Simulation summary

Within PBEsol ΔSCF, scaled to measurement, B₂LaO₆Y (Pmc2₁) is found to have a predicted lowest Ce³⁺ 4f → 5d excitation energy of 4.22 eV.
Within r2SCAN+U ΔSCF, scaled to measurement, HOY (Pnma) is found to have a predicted lowest Ce³⁺ 4f → 5d excitation energy of 2.49 eV.
Within r2SCAN+U ΔSCF, scaled to measurement, GdH₆NaRb₂ (Fm3̄m) is found to have a predicted lowest Ce³⁺ 4f → 5d excitation energy of 2.10 eV.
Within r2SCAN+U ΔSCF, scaled to measurement, CaO₈P₂Th (Pnma) is found to have a predicted lowest Ce³⁺ 4f → 5d excitation energy of 4.10 eV.
Within r2SCAN+U ΔSCF, scaled to measurement, Al₂S₄Sr (C2/c) is found to have a predicted lowest Ce³⁺ 4f → 5d excitation energy of 3.02 eV.